Crystal, Symmetry, Functional, Result, lab value
ErPt, Pnma, r²SCAN, elastic shear modulus 37.2 GPa; Young's modulus of elasticity 101 GPa; Poisson ratio 0.36; crystallographic density Dx 14.2 g cm⁻³; incompressibility K 115 GPa; universal elastic anisotropy index 0.59, -
Cs4SiBr3, I-43m, r²SCAN, elastic shear modulus 4 GPa; Young's modulus of elasticity 10 GPa, -
ZrTaTe₄, P3̄m1, r2SCAN+rVV10, elastic shear modulus 23 GPa; Young's modulus of elasticity 54 GPa, -
Tl₂Sr₃Mn₄O₁₂, C2/m, r²SCAN, elastic shear modulus 27 GPa; Young's modulus of elasticity 72 GPa, -
BaPb2(CO3)2F2, R-3m, r2SCAN+rVV10, elastic shear modulus 27.6 GPa; Young's modulus of elasticity 71.8 GPa; Poisson ratio 0.30; crystallographic density Dx 6.65 g cm⁻³; incompressibility K 54.6 GPa; universal elastic anisotropy index 0.50, -
W, -, r²SCAN, elastic shear modulus 162 GPa; Young's modulus of elasticity 417 GPa; Poisson ratio 0.28; crystallographic density Dx 19.2 g cm⁻³; incompressibility K 322 GPa; universal elastic anisotropy index 0.02, "shear modulus = 150 GPa (soft), Young's modulus = 405 GPa (wire), Poisson's ratio = 0.284 (bcc), density = 19.35 g/cm³ (A2), bulk modulus = 323 GPa"
orthorhombic IrSi, -, r²SCAN, elastic shear modulus 95 GPa; Young's modulus of elasticity 251 GPa, -
Ti₃PtN, Pm3̄m, r²SCAN, elastic shear modulus 113 GPa; Young's modulus of elasticity 289 GPa, -
Y₂Ni₄AgGe₃, P4̄m2, r²SCAN, elastic shear modulus 35.4 GPa; Young's modulus of elasticity 97.3 GPa; Poisson ratio 0.38; crystallographic density Dx 7.57 g cm⁻³; incompressibility K 130 GPa; universal elastic anisotropy index 0.77, -
Er₂FeOs₃, P6₃/mmc, r²SCAN, elastic shear modulus 51 GPa; Young's modulus of elasticity 142 GPa, -
AgCu2F5, Cmcm, r²SCAN, elastic shear modulus 17.9 GPa; Young's modulus of elasticity 48.8 GPa; Poisson ratio 0.37; crystallographic density Dx 5.36 g cm⁻³; incompressibility K 38.7 GPa; universal elastic anisotropy index 7.1, -
orthorhombic LiInS₂, -, r²SCAN, elastic shear modulus 18 GPa; Young's modulus of elasticity 46 GPa, -
AgCuSe, Cm, r2SCAN+rVV10, elastic shear modulus 14.5 GPa; Young's modulus of elasticity 39.1 GPa; Poisson ratio 0.35; crystallographic density Dx 6.90 g cm⁻³; incompressibility K 40.6 GPa; universal elastic anisotropy index 3.3, "AgCuSe (eucairite (orthorhombic)): density = 7.887 g/cm³ (298 K, X-ray diffraction)"
CsNiO₂, I4̄2d, r2SCAN+U, elastic shear modulus 27 GPa; Young's modulus of elasticity 71 GPa, -
Fe₄Co₈Ga₃Si, R3̄m, r²SCAN, elastic shear modulus 110 GPa; Young's modulus of elasticity 281 GPa, -
cuprorivaite (CaCuSi₄O₁₀), -, r²SCAN, elastic shear modulus 42.0 GPa; Young's modulus of elasticity 112 GPa; Poisson ratio 0.33; crystallographic density Dx 3.09 g cm⁻³; incompressibility K 105 GPa; universal elastic anisotropy index 1.4, "density = 3.09 g/cm³ (cuprorivaite, synthetic, from X-ray cell)"